Computed values

formula, symmetry, system, functional, remark, highest zone-center phonon [cm-1], experimental value
TiZrPb2O6, Pmm2, "(001) biaxial strain, ε = +1.5%", GGA-PBEsol, without LO-TO splitting, 688, -
Bi3AgO6, P2/m, lattice fixed to that of CuBi3O6, HSE, without LO-TO splitting, 618, -
InP, P6_3/mmc, at p = 2 GPa, GFN1-xTB (tight binding), without LO-TO splitting, 263, "InP (zinc blende (B3), F-43m) at ambient pressure: highest zone-centre phonon = 306.9 cm⁻¹ (confocal micro-Raman)"
MgCa3O, Pm-3m, -, BLYP, without LO-TO splitting, 239, -
La2Ga2TeSe3, Pm, -, PET-OMAD-S (machine-learned potential), without LO-TO splitting, 192, -
Ba2RuO5, I4mm, -, r²SCAN, without LO-TO splitting, 930, -
Sc3O, P6_3/mcm, -, HSE, without LO-TO splitting, 546, -
C4H7ClN2Na2O4S, Imma, -, r2SCAN+rVV10, without LO-TO splitting, 3572, -
SiGe, R-3m, -, PET-OMat-S (machine-learned potential), without LO-TO splitting, 473, "Si0.5Ge0.5 (diamond-type random alloy, Fd-3m): highest zone-centre phonon = 490 cm⁻¹ (film, 300 K, Raman scattering)"
Pd2PtHf, P4/mmm, -, HSE, without LO-TO splitting, 199, -
Zn2Ag2Y, I4/mmm, "(110) biaxial strain, ε = +1.2%", r²SCAN, without LO-TO splitting, 221, -
CaTi2O10P2, Fdd2, -, r²SCAN, without LO-TO splitting, 1139, -
Bi2Ge3O9, P63/m, -, r²SCAN, without LO-TO splitting, 888, -
MgSrTe2, R-3m, -, r²SCAN, without LO-TO splitting, 217, -
D019 WCo3, P63/mmc, -3% biaxial strain in the (0001) plane, HSE, doubtful; without LO-TO splitting, 371, -
white tin (Sn), -, "uniaxial ε_[100] = +1.5%, ε⊥ = 0", r²SCAN, without LO-TO splitting, 120, "unstrained Sn (beta-Sn, body-centred tetragonal, I41/amd): highest zone-centre phonon = 125.1 cm⁻¹ (300 K, Raman scattering)"
ScP2S6, R3, -, r2SCAN+rVV10, without LO-TO splitting, 572, -
B3 AlAs, -, -, PET-OMAD-S (machine-learned potential), without LO-TO splitting, 350, "highest zone-centre phonon = 363 cm⁻¹ (zinc blende, Raman)"
MgHg2S3, P3m1, -, HSE, without LO-TO splitting, 365, -
CoMoTi4, Cmmm, -, MACE-MPA-0 (machine-learned potential), without LO-TO splitting, 241, -
In4PdNi, P4/mmm, -, HSE, without LO-TO splitting, 182, -
rutile-type TaO2, -, -, r²SCAN, has imaginary modes; without LO-TO splitting, 699, -
Sc2Se3, R-3m, -, optPBE-vdW, without LO-TO splitting, 283, -
In3AsS3, Cm, [001] axis strained uniaxially by +1.5%, r²SCAN, without LO-TO splitting, 343, -
GaAl2YN4, Pmm2, -, r²SCAN, without LO-TO splitting, 722, -
CoMn2, P-3m1, -, r²SCAN, doubtful; without LO-TO splitting, 316, -
CuMnTeS, R3m, -, r²SCAN, without LO-TO splitting, 299, -
C28H18N2O2, P2_1/c, at p = 3 GPa, MACE-MPA-0+D3(BJ) (machine-learned potential), doubtful: it relaxed to a cell whose proportions differ from the given one's by over 8%; without LO-TO splitting, 3259, "C28H18N2O2 (P21/c) at ambient pressure: highest zone-centre phonon = 3376 cm⁻¹ (powder, infrared absorption in KBr)"
AlZrSc, I4mm, -, r²SCAN, without LO-TO splitting, 289, -
NbGaSr2O6, I4/m, -, r²SCAN, without LO-TO splitting, 834, -
half-Heusler SnPdZr, -, "(111) biaxial strain, ε = -1%", r²SCAN, without LO-TO splitting, 203, -
PdZnBi2O6, R3, -, r²SCAN, without LO-TO splitting, 612, -